[r2SCAN meta-GGA] Tc3Si2 [I4/mmm]: enthalpy of formation = -0.43 eV atom⁻¹
[r2SCAN meta-GGA] Co4H [Ibam]: net spin moment = 1.40 Bohr magnetons per atom
[time-dependent LDA] CrS2 [P42/mnm]: main peak position of the TDDFT energy-loss function = 22.5 eV
[r2SCAN+U] Ba3Co3O8 [P-3m1]: enthalpy of formation = -1.98 eV atom⁻¹
[HSE06 hybrid DFT] AlTeI [P2_1/m]: calculated Eg^dir = 2.32 eV
[DFT (PBEsol)] MgZnO2 [P-6m2], -2% uniaxial deformation along [1-100]: volume per atom = 11.1 Å³ per atom
[r2SCAN meta-GGA] Sm3Tl5 [Cmmm]: volume per atom = 27.8 Å³ per atom
[DFT (PBEsol)] C15 CaAl2 [Fd-3m]: calculated bandgap = 0.00 eV
[r2SCAN+U] CaCuMn2O6 [Cmmm]: enthalpy of formation = -1.98 eV atom⁻¹
[a calculation of effective masses (r2SCAN on HSE06's structure, without spin-orbit coupling)] ZnS [P4_2/mnm]: mean hole effective mass mh* = 1.35 m₀, electron DOS mass = 0.209 m₀, effective electron mass mn* in the direction of lowest mass = 0.199 m₀, maximum directional electron effective mass = 0.223 m₀, splitting between the lowest and next conduction bands at the conduction band minimum = 1.18 eV, hole density-of-states effective mass = 2.414 m₀; vs lab value: ZnS (phase not stated): hole mass = 0.57 m_e (average weighted mass), electron mass = 0.28 m_e (at Γ)
[r2SCAN meta-GGA] TlCa2Nb3O10 [P21/c]: volume per atom = 13.9 Å³ per atom
[r2SCAN+rVV10] Cs2KBiBr6 [I4/m]: enthalpy of formation = -1.59 eV atom⁻¹
[r2SCAN+rVV10, from the Fermi surface] YCu2Si2 [I4/mmm]: mean plasma frequency = 5.07 eV
[PET-OMat-S (machine-learned potential)] YBi2O4F [P4/mmm]: volume per atom = 15.9 Å³ per atom
[r2SCAN+rVV10 with independent particles and HSE06's gap, at 589 nm] CsSnCl3 [Cmcm]: refractive-index anisotropy Δn at 589 nm (when below the direct energy gap) = 0.298, refractive index at 589 nm (for photon energies below the direct gap) = 2.11
[r2SCAN meta-GGA] Heusler HfPd2Al [Fm-3m]: volume per atom = 16.3 Å³ per atom
[r2SCAN meta-GGA] MoReSi4 [P4/mmm]: ρ = 8.28 g/cc, ΔE vs. competing phases = 94 meV/atom, cohesive energy = 5.64 eV atom⁻¹, density of states at the Fermi level = 0.32 per eV per atom
[DFT (PBEsol)] CsCl-type RuSi [Pm-3m]: calculated bandgap = 0.00 eV; vs lab value: RuSi (P213): band gap = 0.26 eV (electrical transport)
[r2SCAN meta-GGA] CsTaF6 [Pa-3]: enthalpy of formation = -3.51 eV atom⁻¹
[HSE06 hybrid DFT] Li2GaAlO4 [P2_1]: calculated Eg^dir = 5.99 eV
[r2SCAN meta-GGA] YPb2 [Cmcm]: ρ = 9.77 g/cc, ΔE vs. competing phases = -11 meV/atom, cohesive energy = 3.76 eV atom⁻¹, density of states at the Fermi level = 0.45 per eV per atom
[PBEsol, Reuss's bound at 300 K] PbSb2O6-type SrSb2O6 [P-31m]: PBEsol-calculated K_Reuss at 300 K = 83 GPa
[DFT (PBE)] AgTaO3 [R-3c], neutral antisite Ta on the Ag sublattice, 30-atom host supercell, chemical potentials taken from the elemental phases: energy of formation = 0.45 eV
[r2SCAN meta-GGA] LiPdSn2 [Fm-3m]: net spin moment = 0.00 Bohr magnetons per atom